r²SCAN+rVV10 shifted to the HSE06 gap gives C10H12CdN10O12 (P-1, No. 2) an index of refraction at 33° to the a-axis for a wavelength of 589 nm of 1.47, a 589 nm refractive index for polarization 29° off the c-axis of 1.90 and a principal refractive index at 589 nm (18° from b) of 1.96.

HSE predicts that Li on Zn's site next to a vacancy of Zn in InGaZnO4 (P2/m) (an ordered alloy) (remark: the host may rearrange around Li_Zn–v_Zn(0)) has a total magnetic moment in charge state 0 of 1 μ_B.

r²SCAN predicts that TaVCo2Ge2 (Pm, No. 6) has a Co–Ge nearest-neighbor distance of 2.34 angstrom, a V–Co nearest-neighbor distance of 2.34 angstrom and a Ta–Co nearest-neighbor distance of 2.43 angstrom.

r²SCAN+rVV10 and r²SCAN predicts that Ag2GaAlTe4 (I-4, No. 82) has a Fröhlich α (electrons) of 0.173, an Eb (electron polaron) of 4.4 meV, an e⁻ polaron eff. mass of 0.12 m_0, a Frohlich coupling strength for holes of 0.291 and a polaron binding energy Ep (holes) of 7.5 meV.

HSE predicts that Na3Li(CO3)2 (C2/m, No. 12) has a theoretical lowest direct bandgap of 6.33 eV and a theoretical energy gap including spin-orbit interaction of 6.29 eV.

r²SCAN gives Mg3AgAu4 (P4/mmm) a single-crystal elastic constant C11 of 154 GPa, a single-crystal elastic constant C12 of 45.8 GPa, a single-crystal elastic constant C13 of 97.6 GPa, a single-crystal elastic constant C33 of 106 GPa, a single-crystal elastic constant C44 of 57.5 GPa and a single-crystal elastic constant C66 of 6.7 GPa.

r²SCAN+U+rVV10 predicts that Cr2O5 (Pmmn, No. 59) has a formation energy of -1.68 eV atom⁻¹.

r²SCAN gives PaPt6In (P4/mmm, No. 123) an atomic volume of 17.1 Å³ per atom.

r²SCAN with HSE06 band edges gives F replacing O (FO) in HfTiO4 (I41/a, No. 88) (remark: further charges may be stable) a ZPL (h⁺ capture at q = 0) of 3.79 eV, a lattice relaxation energy for hole capture by the 0 charge state of 0.87 eV, a mean phonon energy ħω for hole capture at q = 0 of 76 meV, a lower bound on the electron–phonon coupling strength (Huang–Rhys S) for hole capture at defect charge 0 of 11.6, a ΔEb (classical, nonradiative hole capture, q = 0) of 2.43 eV and a peak emission energy Eem for hole capture at charge 0 (if radiative) of 2.91 eV.

HSE predicts that ThPu2N4 (Cmcm, No. 63) has a theoretical VBM–CBM gap of 0.00 eV.

r²SCAN predicts that SrYGa4 (I-4m2) has an average imaginary part of the interband relative permittivity (800–2500 nm) of 16.

r²SCAN+rVV10 shifted to the HSE06 gap gives TaOIBrCl (C2/m, No. 12) a theoretical absorption onset relative to the band gap of 0.20 eV, a direct optical absorption onset E_onset at 10 μm⁻¹ of 2.87 eV, an absorption coefficient at 589 nm from direct transitions of 0.00 per μm and an ideal PCE at 0.5 μm absorber thickness (direct transitions only) of 11.1 %.

r²SCAN predicts that La5Mg (P-62m, No. 189) (remark: metallic, and in good metals electrons carry most of the heat) has a K/μ of 2.05, a vl of 2.73 km/s, a vt of 1.48 km/s, a Debye-averaged speed of sound of 1.65 km/s, a Debye temperature (ΘD) of 151 K and an amorphous limit of the lattice thermal conductivity of 0.30 W/m·K.

r²SCAN predicts that B1 ZrN has an electronic DOS at the Fermi energy of 0.32 per eV per atom.

PET-MAD-S 1.6 (machine-learned potential) gives lithium niobate-type MgTiO3 (biaxially strained by -2% in the (0001) plane) an atomic volume of 9.9 Å³ per atom. As measured, unstrained MgTiO3 (R-3) has a volume of 10.26 Å³/atom (diffraction).

r²SCAN+U predicts that Ni3Mn2Nb(PO4)6 (P1, No. 1) has a formation energy of -2.17 eV atom⁻¹.

r²SCAN predicts that Pb2SiS4 (Ama2, No. 40) has a lowest q = 0 optical phonon frequency ν_opt (minus sign if imaginary) of 26.06 1/cm.

MS2 gives Zr4Co5Ag3Sn4 (P-43m, No. 215) (remark: doubtful: it includes the strain energy of another functional's geometry) a formation energy of -0.33 eV atom⁻¹.

MACE-MPA-0 (machine-learned potential) gives La3Zn2 (I4/mmm, No. 139) a lowest q = 0 optical phonon frequency ν_opt (minus sign if imaginary) of 48.41 1/cm.

r²SCAN+rVV10 predicts that I4/mmm Ba2SnO4(001) with a Pbam PbZrO3(001) overlayer has a work of separation W_sep of 2.60 J/m², a shortest interatomic distance across the interface of 2.10 angstrom and an interfacial dipole of 1.77 eV.

r²SCAN with HSE06 band edges gives a native O interstitial (O_i) in scheelite-type YTaO4 a transition level ε(+/2+) measured from the VBM of 0.80 eV, a transition level ε(+/2+) measured down from the CBM of 5.26 eV, a transition level ε(0/+) measured from the VBM of 0.94 eV, a transition level ε(0/+) measured down from the CBM of 5.11 eV, a transition level ε(2-/0) measured from the VBM of 2.42 eV and a transition level ε(2-/0) measured down from the CBM of 3.63 eV.

r²SCAN gives Mg4InGa (C2/m, No. 12) (remark: metallic, and in good metals electrons carry most of the heat) a K/μ of 2.45, a vl of 4.43 km/s, a vt of 2.28 km/s, a Debye-averaged speed of sound of 2.55 km/s, a Debye temperature (ΘD) of 275 K and an amorphous limit of the lattice thermal conductivity of 0.65 W/m·K.

r²SCAN+rVV10 gives NbBi2 (C2/m, No. 12) a Nb 4d partial density of states at the Fermi level per eV per Nb atom of 0.38, a Bi 6s partial density of states at the Fermi level per eV per Bi atom of 0.008 and a Bi 6p partial density of states at the Fermi level per eV per Bi atom of 0.071.

r²SCAN gives a-Ni0.5B0.33Mo0.17 (remark: a learned potential made the glass) a specific electrical resistance at room temperature (Kubo-Greenwood) of 161 uOhm cm.

r²SCAN+rVV10 predicts that La2PSe (Pmmn, No. 59) has an occupied Se 4p band centre relative to EF of -4.22 eV.

r²SCAN+U predicts that MnO(SeO4) (C2/c, No. 15) (T = 300 K) has a frequency below which phonons contribute 50% of κL in 100 nm grains of 93 1/cm and a frequency below which phonons contribute 90% of κL in 100 nm grains of 396 1/cm.

rVV10 gives a neutral S-on-Sn antisite in VSnS3Te (P3m1) (24-atom cell, from the pure elements) a defect formation enthalpy ΔHf of 2.51 eV.

r²SCAN predicts that La2Pd4Al5 (Fmmm, No. 69) has a plasma energy ħω_p of 3.61 eV, a root-mean-square Fermi velocity of 5.16 ×10⁵ m/s, a ρλ of 20.7 ×10⁻¹⁶ Ω m², a ħω_p,min of 2.74 eV, an ωp,max of 4.06 eV and a ρ × λ (best axis) of 17.1 ×10⁻¹⁶ Ω m².

r²SCAN predicts that MgPtAg2 (P4/mmm, No. 123) has a zz component of the Mg electric-field-gradient tensor in its principal axis system of 1.19 ×10²¹ V/m², an electric field gradient asymmetry η at the magnesium nucleus of 0.00, a magnitude of the Mg quadrupole coupling constant of 5.73 MHz, a Mg NQR frequency ν_NQR (highest line) of 1.72 MHz, a zz component of the Ag electric-field-gradient tensor in its principal axis system of 8.28 ×10²¹ V/m² and an electric field gradient asymmetry η at the silver nucleus of 0.56.

GGA-PBEsol predicts that SrAlGaSe4 (Ama2) has a lowest q = 0 optical phonon frequency ν_opt (minus sign if imaginary) of 47.39 1/cm, a relative permittivity εr (electronic contribution, averaged over directions) of 6.240 and a directionally averaged long-wavelength refractive index of 2.498.

r²SCAN+rVV10 predicts that HfP2S8 (P-4n2, No. 118) has a heat capacity per unit mass at constant volume and 298 K of 0.466 J g⁻¹ K⁻¹.

r²SCAN+rVV10 predicts that RbCd4P3 (R-3m, No. 166) has a CBM effective mass of 0.09 m_0.